r2SCAN predicts that Ag3RuBr2F6 (C2/m) has a V_zz(Ru) of -3.70 ×10²¹ V/m², a Ru-site field-gradient asymmetry parameter of 0.12, a Ru quadrupolar coupling constant C_Q (absolute value) of 41.2 MHz, a highest zero-field quadrupole resonance frequency of the Ru nuclei of 12.3 MHz, a V_zz(Br) of 17.4 ×10²¹ V/m² and a Br-site field-gradient asymmetry parameter of 0.57. r2SCAN gives Zr₄ON₃ (Cmmm) a V_zz(O) of 0.42 ×10²¹ V/m², an O-site field-gradient asymmetry parameter of 0.04, an O quadrupolar coupling constant C_Q (absolute value) of 0.260 MHz and a highest zero-field quadrupole resonance frequency of the O nuclei of 0.078 MHz. Stillinger-Weber (force field) gives Cd₃Hg₂Se₅ (R3m) (biaxially strained by -0.5% in the (101̄0) plane) a softest optical mode frequency at q = 0 (negative if unstable) of 31.46 cm^-1. r2SCAN gives Lu₆Al₂CO (P4/mmm) ((1+1) SL) a mean atomic volume of 20 Å³ per atom. HISS gives Ca3SeSi2C (Cmmm) a mean atomic volume of 28 Å³ per atom. r2SCAN gives Y₂Pt₅Cu₅ (Pmmm) an average interband ε₂ between 800 and 2500 nm of 48. r2SCAN gives Ca₄MgF₁₀ (I4/m) a calculated E_gap of 7.7 eV. PBEsol+SOC predicts that UMo6S8 (R-3) has a magnetic moment per atom of 0.1 Bohr magnetons per atom. r2SCAN gives Sr₂RuO₅ (Pnma) a m_e* of 13.00 m_0. r2SCAN predicts that malayaite (CaSnSiO₅) has a mean atomic volume of 12 Å³ per atom. In experiments on CaSnSiO5 (C2/c), the volume is 12.16 Å³/atom (diffraction). PBEsol on HSE06 bands with spin–orbit coupling predicts that electrons in chalcopyrite cadmium silicon phosphide has an a-axis conductivity mass at 300 K of 0.30 m_0 and a conductivity effective mass along the c axis at 300 K of 0.60 m_0. r²SCAN with HSE06 band edges gives Zn on Ti's site in rutile TiO2 (P42/mnm) (in the growth that favours it most) a defect formation energy with E_F halfway between the VBM and CBM of 0.95 eV. r²SCAN and r²SCAN+rVV10 predicts that AgInTeSe (I212121) has a static relative permittivity of 12. r2SCAN predicts that Pd₄PtAgAu₂ (P4/mmm) has a Fermi-level DOS including spin-orbit effects of 1.00 per eV per atom. r2SCAN predicts that LiScHfS4 (Imma) has an energy offset between the first and second valence bands of 0.00 eV. MACE-MPA-0+D3(BJ) (machine-learned potential) gives C4H6Cl10Ge4 (P-1) (-0.5% uniaxial strain along [010]) a total energy per atom referenced to zero strain of -0.013 meV atom⁻¹ and a uniaxial normal stress (compression negative) of -0.007 GPa. r2SCAN gives Mg₂PbHg₂Te₅ (R3m) a mean atomic volume of 37 Å³ per atom. r²SCAN+rVV10 gives the HfSiO₄(101) [I4₁/amd]/CoSi₂(110) [Fm3̄m] interface (remark: this method missed its lab check) a static ε_zz of the film (z along the normal) of 11.6. r²SCAN+U gives Rb₂MoCl₂F₄ (C2/m) an energy above the ground-state hull of 0.0 meV atom⁻¹ and a mass per unit volume of 3.51 g/cm³. r²SCAN+rVV10 predicts that Ge2SbTe4 (C2/m) has an orbital-resolved DOS at E_F for Ge 4s (eV⁻¹ per Ge atom) of 0.20, an orbital-resolved DOS at E_F for Ge 4p (eV⁻¹ per Ge atom) of 0.070, an orbital-resolved DOS at E_F for Sb 5s (eV⁻¹ per Sb atom) of 0.11, an orbital-resolved DOS at E_F for Sb 5p (eV⁻¹ per Sb atom) of 0.12, an orbital-resolved DOS at E_F for Te 5s (eV⁻¹ per Te atom) of 0.008 and an orbital-resolved DOS at E_F for Te 5p (eV⁻¹ per Te atom) of 0.41. r²SCAN+rVV10 gives Cs₂PaI₂Cl₄ (I4/mmm) a density of states effective mass for electrons of 8.6 m_0, an effective density of states in the conduction band at 300 K of 6.4e+20 cm^-3, a separation between the lowest conduction band and the next one of the same spin of 0.01 eV, an E_CBM(opposite spin) − E_CBM of 0.47 eV, a hole DOS effective mass of 22 m_0 and an effective valence band density of states (300 K) of 2.6e+21 cm^-3. r²SCAN with spin–orbit coupling predicts that SiH₄Se (Amm2) has a spin-splitting energy ΔE (VB) of 0.00 meV, a conduction-electron spin splitting of 0.00 meV and a spin-splitting coefficient α for conduction electrons of 0.21 eV Å. r2SCAN predicts that C36 MgNi₂ (P6₃/mmc) has an interband imaginary permittivity ε″ at 0.5 eV of 126, an interband imaginary permittivity ε″ at 0.75 eV of 63, an interband imaginary permittivity ε″ at 1 eV of 40, an interband imaginary permittivity ε″ at 1.25 eV of 33, an interband imaginary permittivity ε″ at 1.5 eV of 26 and an interband imaginary permittivity ε″ at 2 eV of 17. r2SCAN predicts that YZnGa(0001) surface (P6₃/mmc) (ZnGa-terminated, with Y beneath and, on the other side, Y-terminated, with ZnGa beneath) has a mean E_surf of 1.40 J/m2 and a mean surface stress (f_xx + f_yy)/2 (tension positive) of 0.3 N/m. HSE06 gives GdCrS₃ (Pnma) a calculated minimum vertical gap between the valence and conduction bands of 1.09 eV. r2SCAN gives Ni₃Sn₄ (C2/m) a Fermi-level density of states of 0.39 per eV per atom. r2SCAN gives the TaGe₂/ZnO(0001̄) metal-semiconductor junction an interfacial energy γ of 1.47 J/m2. r2SCAN predicts that BaMn2As2 (I4/mmm) (at 300 K) has a lattice thermal conductivity along the a axis of 4.8 W/m-K, a κ_L,b of 4.8 W/m-K and a c-axis lattice thermal conductivity of 2.6 W/m-K. r2SCAN predicts that Sc₆CuSb₂ (P6̄2m) has an orbital-resolved DOS at E_F for Sc 3d (eV⁻¹ per Sc atom) of 0.85, an orbital-resolved DOS at E_F for Cu 3d (eV⁻¹ per Cu atom) of 0.10, an orbital-resolved DOS at E_F for Sb 5s (eV⁻¹ per Sb atom) of 0.007 and an orbital-resolved DOS at E_F for Sb 5p (eV⁻¹ per Sb atom) of 0.062. r2SCAN gives AlS (aluminum monosulfide) (P6₃/mmc) a mean atomic volume of 23 Å³ per atom. r²SCAN with spin–orbit coupling gives SrPd (Cmcm) (remark: The undoped crystal's own electrons and holes change the coefficient by 10 μV/K or more up to 10²¹ per cm³ at 300 K, up to 10²¹ at 600 K and up to 10²¹ at 900 K, and the second set's often at heavier doping and lower temperature too. Those values, of which some even have their sign reversed, hang on the overlap, and on giving electrons and holes the same relaxation time) a 300 K intrinsic carrier concentration of 2.7e+20 cm^-3, a 600 K intrinsic carrier concentration of 3.9e+20 cm^-3 and a 900 K intrinsic carrier concentration of 5.4e+20 cm^-3. HSE06 gives Rh₃Sn₄ (R3̄m) an electronic DOS in a window of about ±0.2 eV centered on the Fermi energy of 0.343 states/eV per atom.